r²SCAN gives Nb3Mn2Ga3 in Immm a volume per atom of 16 A^3/atom.

r²SCAN gives marcasite-type MnSb2 a volume per atom of 24 A^3/atom.

r2SCAN+D4 predicts that Zr5Ge2Te4 in R-3m has a volume per atom of 25 A^3/atom.

r²SCAN gives LiTi2N3 in Immm a volume per atom of 9 A^3/atom.

HSE predicts that BaPdF6 in Fm-3m, No. 225 has a volume per atom of 22 A^3/atom.

r²SCAN gives Zr10Bi3Sb3 in P-62m, No. 189 a volume per atom of 23 A^3/atom.

r²SCAN predicts that Ba2(HF2)(PF6)F2 in P-1, No. 2 has a volume per atom of 15 A^3/atom.

GGA-PBEsol predicts that In2Ga2PAs3 in Cmm2 has a volume per atom of 25 A^3/atom.

vdW-DF predicts that LaCoIn2Bi in P4/mmm, No. 123 has a volume per atom of 28 A^3/atom.

r²SCAN predicts that La2TeO6 in P212121 has a volume per atom of 15 A^3/atom.

r²SCAN predicts that LiCu2Zn2Al7 in P4/mmm, No. 123 has a volume per atom of 15 A^3/atom.

r²SCAN predicts that Sc2PdB3C3Bi in P3 has a volume per atom of 14 A^3/atom.

r²SCAN gives Y8C5 in C2/m, No. 12 a volume per atom of 21 A^3/atom.

GGA-PBEsol predicts that LaNd2SnO in P4/mmm, No. 123 (biaxial ε∥ = -1%, (001) plane) has a volume per atom of 23 A^3/atom.

N12 predicts that CsMgAgSe2 in Cmme, No. 67 has a volume per atom of 30 A^3/atom.

r2SCAN+U predicts that Y3MnO6 in R-3, No. 148 has a volume per atom of 14 A^3/atom.

r2SCAN+U predicts that Eu2CrO3 in Immm, No. 71 has a volume per atom of 14 A^3/atom.

HSE06+D3 gives TiP2O6F2 in P-3m1 a volume per atom of 13 A^3/atom.

GGA-PBEsol predicts that Rb3Al2GaBi3H3 in R3, No. 146 has a volume per atom of 27 A^3/atom.

r2SCAN+rVV10 predicts that NaGaSe2 in Fdd2, No. 43 has a volume per atom of 25 A^3/atom.

r²SCAN gives Mg3In2Ga4 in C2/c a volume per atom of 20 A^3/atom.

r²SCAN gives MgZr3C in Pm-3m, No. 221 a volume per atom of 19 A^3/atom.

r2SCAN+D3(BJ) gives Nb2Ta2S7Te in Pm, No. 6 a volume per atom of 21 A^3/atom.

SCAN gives Pb5HgTe6 in C2/m a volume per atom of 33 A^3/atom.

Measurements on Ba2ZnO3 (C2/c) find a volume of 17.36 Å³/atom (diffraction). sX-LDA gives Ba2ZnO3 in P-3m1, No. 164 a volume per atom of 16 A^3/atom.

PBE0 gives MgCd4S5 in R3m, No. 160 (biaxial ε∥ = -3.6%, (11-20) plane) a volume per atom of 24 A^3/atom.

r2SCAN+rVV10 predicts that KHgCl3 in C2/m, No. 12 has a volume per atom of 28 A^3/atom.

HSE predicts that BaCaSn2O6 in R32, No. 155 has a volume per atom of 13 A^3/atom.

r²SCAN gives Nb6C in P21/m a volume per atom of 16 A^3/atom.

r²SCAN predicts that Hf5Ir2In4 in Pbam has a volume per atom of 20 A^3/atom.

MS-B86bl gives ZrCoNi2Al4 in P4/mmm, No. 123 a volume per atom of 14 A^3/atom.

GGA-PBEsol gives CrCo2Ge in P4/mmm, No. 123 a volume per atom of 11 A^3/atom.